Calculations on CuNiO2 (Cmmm, orthorhombic) with r²SCAN+U yield a mass density of 6.85 g cm⁻³ and an E_compound − E_competing phases of 106 meV per atom.

Calculations on BeTe2Zn (Pm, monoclinic) (58% unlike-species pairs, Pm ordering) with DFT-PBEsol yield a V/N of 25 Å³ per atom.

Calculations on CaMnP2O7 (P-1) with r²SCAN+U yield a logarithmic volume derivative of the magnetic moment of 0.01 and a bulk modulus of 63.0 GPa.

With DFT-HSE06, we obtain for Ac2CuSnO6 (C2/m) a calculated band gap of 3.6 eV.

With DFT-r2SCAN, we obtain for V5Se4S4 (C2/m) a b-axis electron effective mass of 4.1 m0, an electron mass 2° off the ab-plane normal of 5.0 m0 and an effective electron mass at 2° to the a direction of 11 m0.

Calculations on a Ca3LiO6Os(01-12) slab (R-3c, rhombohedral) (terminated by a half-occupied layer of LiCa, with O beneath, from the bulk band edges) with DFT-r2SCAN yield a surface EA of 1.3 eV.

Calculations on C18H10Cl2N2O2 (P-1, triclinic) with r²SCAN+rVV10 yield a G-modulus of 8.6 GPa, a Young's modulus of elasticity of 22.3 GPa, a Poisson ratio of 0.30, a mass density of 1.72 g cm⁻³, a bulk modulus of 15.8 GPa and an elastic anisotropy index Aᵁ of 9.6.

With r²SCAN+U+rVV10, we obtain for NiO2Se (C2, monoclinic) an E_hull of 392 meV per atom and a mass density of 4.81 g cm⁻³.

With DFT-HSE06, we obtain for an interstitial Co atom (Co_{i}) in non-crystalline AlN (mean of the individual site values) (remark: this method failed its lab check in oxides; a learned potential made the glass) a (+2/+1) charge transition level above the VBM of 1.23 eV, a (+2/+1) charge transition level below the CBM of 2.29 eV, a (+1/0) charge transition level above the VBM of 2.80 eV and a (+1/0) charge transition level below the CBM of 0.71 eV.

With DFT-PBEsol, we obtain for Cu substituting for Ca in CaGeO3 perovskite (Pnma) (1 in 8) a total spin magnetic moment of the cell of 1 Bohr magnetons and a highest spin moment of any atom of 0.584 Bohr magnetons.

With DFT-r2SCAN, we obtain for HfTiRuIr (F-43m) a V/N of 16 Å³ per atom.

With DFT-HSE06, we obtain for As6Ca2Fe6Sr (C2/m, monoclinic) a calculated direct gap Eg^dir of 0.37 eV.

Calculations on KSbSn (P63mc, hexagonal) with r²SCAN+rVV10 yield a V/N of 36 Å³ per atom. In experiments on it, the volume is 35.89 Å³/atom (diffraction).

Calculations on a Cl3TlZn(001) slab (C2/m, monoclinic) (slab thickness = 19.4 Å) with vdW-DF3-opt1 (remark: doubtful: it includes the strain energy of another functional's geometry) yield a specific surface energy of 0.1 J m⁻².

Calculations on Bi2Eu3Na3Sb (P-62m, hexagonal) with r²SCAN+rVV10 yield a mean Na Bader volume of 10.2 Å³, a mean Eu Bader volume of 25.8 Å³, a mean Bi Bader volume of 56.0 Å³ and a mean Sb Bader volume of 59.9 Å³.

Calculations on MoNd3O7 (P212121, orthorhombic) with r²SCAN+U yield a B0 of 121 GPa.

Calculations on trirutile magnesium ditantalate with DFT-r2SCAN yield a vib. free energy (50 K) of 70 meV per atom, a vib. free energy (100 K) of 69 meV per atom, a vib. free energy (200 K) of 60 meV per atom, a vib. free energy (298 K) of 45 meV per atom, a vib. free energy (600 K) of -38 meV per atom and a vib. free energy (1000 K) of -202 meV per atom.

Calculations on CrF6KTl2 (Fm-3m, cubic) with DFT-HSE06 yield a largest magnitude of the magnetisation integrated over one Cr-centred atomic sphere of 2.42 Bohr magnetons.

With DFT-r2SCAN, we obtain for CsKMo3O10 (P-1, triclinic) a B0 of 22 GPa.

With DFT-HSE06, we obtain for YNbO4 (yttrium orthoniobate) (P2/c, monoclinic) a V/N of 12 Å³ per atom. Experimentally, YNbO4 (C2/c) has a volume of 12.36 Å³/atom (diffraction).

Calculations on Ba2MnO6S (P4/mmm, tetragonal) with PBEsol+DMFT (remark: not the ground state) yield a highest long-lived on-site d-electron moment in the paramagnetic (PM) phase of 3.997 Bohr magnetons and a largest equal-time local magnetic moment of any d shell of 4.102 Bohr magnetons.

Calculations on LaPd2Sb2Sr (P63/mmc, hexagonal) with r²SCAN+rVV10 yield a DOS at the Fermi level (SOC included) of 0.29 per eV per atom.

With DFT-HSE06, we obtain for AcCs2F6 (P-62m, hexagonal) a calculated spin-resolved band gap (one channel) of 9.02 eV.

With r²SCAN+rVV10 with HSE06 band edges, we obtain for F-43m ZnSe(110) on Cmc21 Bi2SiO5(100), fit 2 a valence-band edge of ZnSe above that of Bi2SiO5 of 1.75 eV and a conduction-band edge of ZnSe above that of Bi2SiO5 of 0.349 eV.

Calculations on AgCmTe2 (P-421m, tetragonal) with r²SCAN+rVV10 yield an E_hull of 12 meV per atom, a crystal binding energy relative to isolated atoms of 4.07 eV atom⁻¹, a mass density of 8.34 g cm⁻³, a total moment μ_tot of 0.00 μB per formula unit and a ΔEf with SOC of -0.973 eV atom⁻¹.

Calculations on Li3AlSiO5 (Pna21) with DFT-r2SCAN yield an average Li vibrational frequency ωav of 420 cm⁻¹, an average Al vibrational frequency ωav of 483 cm⁻¹, an average Si vibrational frequency ωav of 587 cm⁻¹ and an average O vibrational frequency ωav of 501 cm⁻¹.

Calculations on EuO6Sr2Ta (R-3, rhombohedral) with DFT-r2SCAN yield a formation enthalpy of -3.2 eV atom⁻¹.

With DFT-r2SCAN, we obtain for Ga5La3 (Cmcm, orthorhombic) a reflectivity for light of wavelength 450 nm of 49 %, a reflectivity for light of wavelength 550 nm of 53 %, a reflectivity for light of wavelength 633 nm of 55 % and a reflectivity for light of wavelength 650 nm of 55 %.

Calculations on C2H14F4O5SZr (P-1, triclinic) with r²SCAN+rVV10 yield a n(Zr 4d) per atom summed over filled states of 1.6, an occupied Zr 4d band center relative to the valence band maximum of -4.34 eV, a n(H 1s) per atom summed over filled states of 0.5, an occupied H 1s band center relative to the valence band maximum of -5.71 eV, a n(C 2p) per atom summed over filled states of 3.4 and an occupied C 2p band center relative to the valence band maximum of -4.45 eV.

Calculations on TaIr3(110)/Gd3NbO7(100), lattice match 2 with r²SCAN+rVV10 yield a shortest nearest-neighbor distance across the interface of 1.86 Å and a potential step due to the interface dipole of 2.10 eV.

Calculations on GeTe2 (P-3m1) with DFT-PBEsol yield a calculated band gap of 0.0 eV. When GeTe2 (amorphous) is measured, the optical gap is 0.85 eV (film, as-deposited by vacuum evaporation, Tauc plot).

Calculations on Tl2Mn2Br7 (P-1) with r²SCAN+U+rVV10 yield a n(Tl 6s) per atom summed over filled states of 1.8, an occupied Tl 6s band center relative to the valence band maximum of -4.17 eV, a n(Tl 6p) per atom summed over filled states of 0.9, a n(Mn 3d) per atom summed over filled states of 5.2, an occupied Mn 3d band center relative to the valence band maximum of -3.73 eV and a n(Br 4p) per atom summed over filled states of 5.5.